DFT results

Crystal	Space group	System	experimental value	Method	Remark	Result
tetragonal YC2	-	-	volume 13.95 Å³/atom (diffraction)	r²SCAN+SOC	-	V/N 14 Å³/atom
NaNbN2	I-42d	-	-	r²SCAN+rVV10	-	enthalpy of formation -1.0 eV/atom
zinc-blende ZnSe	-	under biaxial strain of +2.4% in the (001) plane, other dimensions fixed	-	PBE	doubtful	mean in-plane stress (negative in compression) 2.709 GPa
monoclinic YScIn2N4	#10	-	-	PBEsol0	-	theoretical smallest valence-to-conduction band gap at the same k-point 4.099 eV
rutile-type RuO2	-	+3% (001) biaxial strain	unstrained RuO2 (P42/mnm): a = 4.491, c = 3.107 Å (295 K, powder X-ray diffraction); unstrained RuO2 (tetragonal, P42/mnm): density 6970 kg/m³ (298 K)	PBEsol	-	lattice parameter a 4.600 angstrom; c 3.016 angstrom; volumetric mass density 6.925 g/cm^3; nearest-neighbor distance averaged over all atoms 1.969 angstrom; min. O–1NN distance 1.969 angstrom; maximum first-shell bond length around oxygen 1.981 angstrom
zinc-blende ZnO	-	P = 6 GPa	ZnO (wurtzite, P63mc): bulk modulus 142.6 GPa (x-ray diffraction under pressure)	PBE	-	incompressibility 155 GPa
hexagonal Mg2ZnBN3	#194	-	-	evGW0	-	theoretical bandgap 2.8 eV
orthorhombic Pt5PdGe2Si	#38	uniaxial strain ∥ [010]: +3%, transverse dimensions constant	-	r2SCAN	-	theoretical bandgap 0.0 eV
cubic Li	#225	-	volume 21.35 Å³/atom (diffraction)	CHGNet 0.3.0 (machine-learned potential)	-	V/N 21 Å³/atom
trigonal Zr2VCN2	#156	at the lattice parameters of Ti2VCN2	-	PBEsol	-	electrical resistivity at 300 K 24 μΩ cm
orthorhombic RbInSnI6	#74	-	-	HSE06	-	theoretical bandgap 1.4 eV
wolframite-type ScTaO4	-	-	-	PBEsol	-	arithmetic mean of the Voigt and Reuss shear moduli 74.42 GPa; isotropic Young's modulus in the Voigt–Reuss–Hill (VRH) scheme 196.7 GPa; maximum zone-centre phonon frequency ω_max of the modelled cell 818.3 cm-1; Poisson's ratio (Voigt–Reuss–Hill average) 0.322; longitudinal acoustic velocity (polycrystalline average) 6.396 km s⁻¹; aggregate shear-wave velocity VS 3.280 km s⁻¹
AlAsO4 (framework type CAN) at T = 395 K and p = 8 bar	-	SF6 diluted to 10% in N2	-	VASP (PBE-D3)	-	separation selectivity 83.4
cubic CaICl	#198	-	-	r2SCAN	-	energy relative to competing phases 34 meV per atom
tetragonal ZnIn2S4	#122	-	-	PBE	-	magnetic moment per atom 0.0 Bohr magnetons per atom
face-centered cubic Ir	-	-	volume 14.15 Å³/atom (diffraction)	LAK	-	V/N 15 Å³/atom
Rb7La2Co3	R-3m	-	-	r2SCAN	-	V/N 61 Å³/atom
tetragonal ThMnSbN	#129	-	-	r2SCAN	-	volumetric mass density 8.23 g/cm^3; energy relative to competing phases -103 meV per atom; cohesive energy 5.39 eV/atom
tetragonal Ta4N5	#87	neutral N vacancy, nitrogen-rich environment	-	r2SCAN	-	E_form 2.7 eV
trigonal BAlP2	#156	-	-	PBEsol	without LO-TO splitting	highest-frequency Γ mode without LO–TO splitting 695 cm-1
orthorhombic ScCoSi3	#65	-	-	PBE	-	enthalpy of formation -0.6 eV/atom
tetragonal InGeSbO6	#102	-	-	HSE06	-	magnetic moment per atom 0.0 Bohr magnetons per atom
tetragonal RePt4	#87	-	-	r2SCAN	-	enthalpy of formation -0.1 eV/atom
cubic Ni3In7	#229	-	-	r2SCAN	-	theoretical bandgap 0.0 eV